{"compound": "SrCuNiP2", "space_group": "F222", "system": "I-4m2 order", "method": "PET-OMat-S (machine-learned potential)", "volume per atom [A^3/atom]": 16}
{"compound": "Ba4Pd2Pt", "space_group": "I-42d, no. 122", "method": "r²SCAN", "Fermi-level DOS projected onto Ba 5d orbitals (per eV per Ba atom)": 0.51, "Fermi-level DOS projected onto Pd 4d orbitals (per eV per Pd atom)": 0.050, "Fermi-level DOS projected onto Pt 5d orbitals (per eV per Pt atom)": 0.059}
{"compound": "HfZrNiSi2", "space_group": "C2/m", "method": "r²SCAN", "bare conduction-electron plasma energy Ep [eV]": 2.97, "minimum unscreened plasma energy over polarizations [eV]": 2.70, "lowest-energy plasmon [eV]": 18.62, "absorptance averaged over the solar spectrum in the opaque limit [%]": 48, "visible light transmission (VLT) through a 10 nm film [%]": 26, "spectral width of the hyperbolic regime [eV]": 0.00}
{"compound": "Mg2Mn2S3Te", "space_group": "Pm, no. 6", "method": "GGA-PBEsol", "net spin moment [μ_B/atom]": 0.0}
{"compound": "Na3HSe", "space_group": "Pm-3m, no. 221", "method": "r²SCAN", "heat of formation [eV/atom]": -0.9}
{"compound": "orthorhombic BaNi2P4", "method": "r²SCAN with spin–orbit coupling", "remark": "The undoped crystal's own electrons and holes change the coefficient by 10 μV/K or more up to 10²¹ per cm³ at 300 K, up to 10²¹ at 600 K and up to 10²¹ at 900 K, and the second set's often at heavier doping and lower temperature too. Those values hang on the overlap, and on giving electrons and holes the same relaxation time. r2SCAN can close a real gap. HSE06 gives these bands no gap", "Seebeck tensor component Saa at 300 K without doping [μV K⁻¹]": 3, "Seebeck tensor component Saa at 600 K without doping [μV K⁻¹]": 7, "Seebeck tensor component Saa at 900 K without doping [μV K⁻¹]": 11, "intrinsic Sbb(300 K) [μV K⁻¹]": 5, "intrinsic Sbb(600 K) [μV K⁻¹]": 9, "intrinsic Sbb(900 K) [μV K⁻¹]": 13}
{"compound": "Ba2CuO2F", "space_group": "R-3m, no. 166", "method": "r²SCAN", "root-mean-square displacement of Ba along one axis at 0 K [angstrom]": 0.042, "root-mean-square displacement of Cu along one axis at 0 K [angstrom]": 0.052, "root-mean-square displacement of O along one axis at 0 K [angstrom]": 0.065, "root-mean-square displacement of F along one axis at 0 K [angstrom]": 0.081}
{"compound": "NbO2 (niobium(IV) oxide)", "space_group": "P2_1/c, no. 14", "system": "(001) surface plane, film thickness 5.1 Å", "method": "r²SCAN", "calculated bandgap [eV]": 0.9, "lab value": "bulk NbO2 (I41/a): band gap 0.88 eV"}
{"compound": "Rb2Pd3S4", "space_group": "Fmmm", "method": "r²SCAN", "S quadrupolar coupling constant CQ (absolute value) [MHz]": 2.92, "highest pure quadrupole resonance frequency of sulfur [MHz]": 1.50}
{"compound": "beta-gallium sesquioxide", "space_group": "C2/m, no. 12", "method": "HSE", "volume per atom [A^3/atom]": 11, "lab value": "volume 10.44 Å³/atom (273 K, diffraction)"}
{"compound": "CsTlHg2Cl6", "space_group": "C2/c, no. 15", "method": "r²SCAN+rVV10", "heat of formation [eV/atom]": -1.2}
{"compound": "C8H8N6NiS2", "space_group": "P2_1/c, no. 14", "method": "r²SCAN+rVV10", "number of electrons in occupied 3d states per Ni atom": 8.3, "occupied Ni 3d band centre relative to the VBM [eV]": -1.77, "number of electrons in occupied 2p states per C atom": 2.6, "occupied C 2p band centre relative to the VBM [eV]": -5.13, "number of electrons in occupied 2p states per N atom": 3.7, "occupied N 2p band centre relative to the VBM [eV]": -5.09}
{"compound": "C10H8Br2Cl2N2Pt", "space_group": "P-1, no. 2", "method": "r²SCAN+D3(BJ)", "wavenumber of the lowest-lying optical phonon at the Brillouin zone centre (negative if imaginary) [1/cm]": 38.12}
{"compound": "Y5Sn2Bi2", "space_group": "Cmce, no. 64", "system": "Mössbauer hyperfine parameters of 119Sn", "method": "r²SCAN+rVV10", "isomer shift (IS) at the Sn site relative to CaSnO3 or SnO2 [mm/s]": 1.78, "quadrupolar splitting for Sn [mm/s]": -0.81, "Vzz(Sn) [×10²¹ V/m²]": 9.71, "ηQ(Sn)": 0.06}
{"compound": "Li2VHO2", "space_group": "P-3m1, no. 164", "method": "r²SCAN", "heat of formation [eV/atom]": -1.9}
{"compound": "PtSeS/WSTe vdW heterojunction", "method": "r²SCAN+rVV10 with HSE06 band edges", "remark": "unreliable, as it has next to no gap; this method failed a lab check: barrier for holes", "ΔEv (bottom layer relative to the top layer) [eV]": 1.613}
{"compound": "μ-Ta7Fe6(0001) slab", "system": "Ta-terminated, with Ta and Ta beneath", "method": "r²SCAN", "work function φ [eV]": 4.3}
{"compound": "SrBi2NbO6", "space_group": "R3", "method": "AM05", "electronic DOS in a window of about ±0.2 eV centered on the Fermi energy [states/eV per atom]": 0.259}
{"compound": "AgIn2AsS2", "space_group": "I-4m2", "system": "at 2 GPa", "method": "PBEsol+D3", "wavenumber of the lowest-lying optical phonon at the Brillouin zone centre (negative if imaginary) [1/cm]": 28.17}
{"compound": "Cd4TeSe2S", "space_group": "I-42m, no. 121", "system": "holes", "method": "HSE06 with spin–orbit coupling", "Seebeck coefficient at 600 K and a carrier concentration of 1e+18 cm⁻³ [μV K⁻¹]": 599, "Seebeck coefficient at 600 K and a carrier concentration of 1e+19 cm⁻³ [μV K⁻¹]": 403, "Seebeck coefficient at 600 K and a carrier concentration of 1e+20 cm⁻³ [μV K⁻¹]": 221, "Seebeck coefficient at 600 K and a carrier concentration of 1e+21 cm⁻³ [μV K⁻¹]": 86}
{"compound": "Al5P3Se3", "space_group": "Pmm2", "method": "r²SCAN", "elastic constant C11 [GPa]": 132, "elastic constant C12 [GPa]": 16.7, "elastic constant C13 [GPa]": 42.7, "elastic constant C22 [GPa]": 121, "elastic constant C23 [GPa]": 40.6, "elastic constant C33 [GPa]": 92.8}
{"compound": "Nb2Pd3Se8", "space_group": "Pbam, no. 55", "system": "Mo_Nb", "method": "r²SCAN with HSE06 band edges", "remark": "further charges may be stable", "number of unpaired electrons in the +1 charge state": 0.00, "number of unpaired electrons in the 0 charge state": 1}
{"compound": "anti-CdCl2-type dicesium oxide", "method": "r²SCAN+rVV10", "root-mean-square displacement of Cs along one axis at 0 K [angstrom]": 0.050, "root-mean-square displacement of O along one axis at 0 K [angstrom]": 0.082}
{"compound": "strontianite (SrCO3)", "space_group": "Pnma", "system": "(101) surface", "method": "DD-RSH-CAM, as a correction to r²SCAN+rVV10", "remark": "about 0.5 eV more on a face of like energy", "surface IP (DD-RSH-CAM) [eV]": 8.62, "E_vac − E_CBM (DD-RSH-CAM) [eV]": -0.77}